Calculations on Ba₃NpHf₂O₉ (P3̄m1, #164) with DFT-r2SCAN yield a volume of 15.5 Å³/atom.
Calculations on O vacancy in ilmenite-type ZnGeO3 (R-3) with r2SCAN with HSE06 band edges (remark: further charges may be stable) yield a zero phonon line (hole capture at charge 0) of 2.93 eV, a relaxation energy (hole capture at charge 0) of 1.33 eV, a mean phonon energy (hole capture at charge 0) of 41 meV, a lower bound on the Huang Rhys factor (hole capture at charge 0) of 32.2, a classical barrier to nonradiative capture (hole capture at charge 0) of 0.48 eV and an emission peak if radiative (hole capture at charge 0) of 1.60 eV.
Calculations on Sr2MnTiO5 (Ima2) with r2SCAN+U and HSE06 yield an elastic constant (C11) of 201 GPa, an elastic constant (C12) of 104 GPa, an elastic constant (C13) of 91.1 GPa, an elastic constant (C22) of 186 GPa, an elastic constant (C23) of 58.5 GPa and an elastic constant (C33) of 205 GPa.
With DFT-r2SCAN, we obtain for Ti₂Rh₃ (I4/mmm, #139) an energy of formation of -0.76 eV/atom.
Calculations on Ag₂In₂Ga (C2/m, #12) with DFT-r2SCAN yield a resistivity times mean free path along worst axis of 12.3 ×10⁻¹⁶ Ω m².
With r2SCAN + spin-orbit coupling, we obtain for p-type conduction in BaInGeF (P4/nmm, #129) (remark: The undoped crystal's own electrons and holes change the coefficient by 10 μV/K or more up to 10²⁰ per cm³ at 300 K, up to 10²¹ at 600 K and up to 10²¹ at 900 K, and the second set's often at heavier doping and lower temperature too. Those values, of which some even have their sign reversed, hang on the overlap, and on giving electrons and holes the same relaxation time. r2SCAN can close a real gap. HSE06 gives these bands no gap) a Seebeck coefficient at 600 K (doping 1e+18 per cm³) of 7 μV/K, a Seebeck coefficient at 600 K (doping 1e+19 per cm³) of 8 μV/K, a Seebeck coefficient at 600 K (doping 1e+20 per cm³) of 11 μV/K and a Seebeck coefficient at 600 K (doping 1e+21 per cm³) of 23 μV/K.
With DFT-HSE06, we obtain for a W_{La} center in a-LaO (atomic ratio La:O = 40:60) (⟨…⟩ over sites) (remark: this method failed its lab check; a learned potential made the glass) an effective correlation energy U (charge +2) of 0.12 eV, an effective correlation energy U (charge +1) of 0.50 eV and an effective correlation energy U (charge 0) of 0.29 eV.
With a dielectric-dependent hybrid + spin-orbit coupling, we obtain for the KNbO₃/PbZr₀.₇₅Ti₀.₂₅O₃ heterojunction on a (001) YLuO₃ substrate a hole barrier from the first layer into the second of -0.690 eV, a calculated first layer's gap of 2.754 eV and a calculated second layer's gap of 3.172 eV.
Calculations on Im-3m K(100) on Pmc21 InGaN2(010) [wurtzite (10-10)] with r2SCAN+rVV10 with HSE06 band edges (remark: this method failed a lab check: a barrier's change between two metals on one substrate) yield an electron barrier of 0.139 eV and a hole barrier of 1.45 eV.
Experiment gives SmPO4 (P21/c) a thermal conductivity of 2.87 W/(m K) (polycrystal, 298 K, from thermal diffusivity). With DFT-r2SCAN, we obtain for SmPO₄ (samarium phosphate) (P2₁/c, #14) (T/K = 300) a lattice thermal conductivity (a) of 4.0 W/(m K), a lattice thermal conductivity (b) of 3.5 W/(m K) and a lattice thermal conductivity (c) of 3.6 W/(m K).
With r2SCAN shifted to the HSE06 gap, we obtain for Ba₂Si (dibarium silicide) (Fm3̄m, #225) a refractive index at long wavelengths of 4.04, an electronic permittivity of 16.3, a refractive index at 589 nm of 3.39, an onset of direct absorption at 1 per μm of 0.40 eV, a calculated onset above band gap of 0.01 eV and an onset of direct absorption at 10 per μm of 0.72 eV.
With DFT-r2SCAN, we obtain for MgVRhIr (F4̄3m, #216) an interband ε2 (3 eV) of 22 and an interband ε2 (5 eV) of 8.8.
With DFT-r2SCAN, we obtain for CaZrRh₂ (P4/mmm, #123) a field gradient Vzz (Ca) of -1.69 ×10²¹ V/m², a field gradient's asymmetry (Ca) of 0.00, a quadrupole coupling size (Ca) of 1.67 MHz, a highest NQR line (Ca) of 0.357 MHz, a field gradient Vzz (Zr) of 1.31 ×10²¹ V/m² and a field gradient's asymmetry (Zr) of 0.00.
Calculations on a v_{S} center in AgBi₂InS₅ (Cmc2₁, #36) (Wyckoff position 4a (0, 0.43, 0.93)) with r2SCAN with HSE06 band edges yield a transition level above valence band (+2/0) of 0.81 eV, a transition level below conduction band (+2/0) of 1.05 eV, a transition level above valence band (0/-2) of 1.42 eV and a transition level below conduction band (0/-2) of 0.45 eV.
With r2SCAN+rVV10, we obtain for CsBaTaSe₄ (P2₁/m, #11) a band centre from the valence band top (filled shells, Se 4p) of -1.67 eV.
With DFT-r2SCAN, we obtain for Li₂Sc(HPO₄)(PO₄) (P2₁, #4) an electrons per atom (filled shells, Sc 3d) of 1.1, a band centre from the valence band top (filled shells, Sc 3d) of -3.33 eV, an electrons per atom (filled shells, H 1s) of 0.4, a band centre from the valence band top (filled shells, H 1s) of -7.75 eV, an electrons per atom (filled shells, P 3p) of 1.1 and a band centre from the valence band top (filled shells, P 3p) of -4.85 eV.
With DFT-HSE06, we obtain for ordered Ba₀.₅Sr₀.₅Pd₂Sn₂ (P1̄, #2) a calculated band gap of 0.00 eV.
With DFT-r2SCAN, we obtain for Cd₃Se₂S (Cc, #9) (remark: signs depend on the cell's orientation) a second-harmonic coefficient (d33) of -30.0 pm/V, a second-harmonic coefficient (d12) of -21.1 pm/V, a second-harmonic coefficient (d11) of 21.0 pm/V, a second-harmonic coefficient (d32) of 15.1 pm/V, a second-harmonic coefficient (d31) of 15.0 pm/V and a second-harmonic coefficient (d13) of -0.06 pm/V.
With r2SCAN+rVV10, we obtain for Ag₄Ge₂Te₅ (R3̄m, #166) a reflectance (450 nm) of 61 %, a reflectance (550 nm) of 58 %, a reflectance (633 nm) of 52 % and a reflectance (650 nm) of 51 %.
With DFT-r2SCAN, we obtain for SrIr₂Ga₂ (Fddd, #70) a wavelength (dip in reflectance) of 660 nm and a reflectance (dip in reflectance) of 43 %.
Calculations on Sr₂CaZn₂ (P4/mbm, #127) with DFT-r2SCAN yield a quadrupole coupling size (Ca) of 0.912 MHz, a highest NQR line (Ca) of 0.195 MHz, a field gradient Vzz (Zn) of -1.23 ×10²¹ V/m², a field gradient's asymmetry (Zn) of 0.05, a quadrupole coupling size (Zn) of 3.64 MHz and a highest NQR line (Zn) of 1.09 MHz.
Calculations on Mg₂Ag₃ (C2/m, #12) with DFT-r2SCAN yield an absorption of a small sphere in water (400 to 700 nm) of 18 μm²/μm³ and an absorption of a small sphere in water (700 to 1350 nm) of 1.4 μm²/μm³.
Calculations on C₃₀H₂₂ (P1̄, #2) with r2SCAN+rVV10 shifted to the HSE06 gap yield a refractive index at 589 nm (at 19° from b) of 1.72, a refractive index at 589 nm (at 43° from a) of 2.03 and a refractive index at 589 nm (at 37° from c) of 2.11.
Calculations on Cd₂ZnS₃ (Imm2, #44) with DFT-r2SCAN yield a strongest infrared line of 235 cm-1, a strongest infrared line's intensity of 555 km/mol, a total infrared intensity of 1686 km/mol and a highest polar longitudinal frequency of 325 cm-1.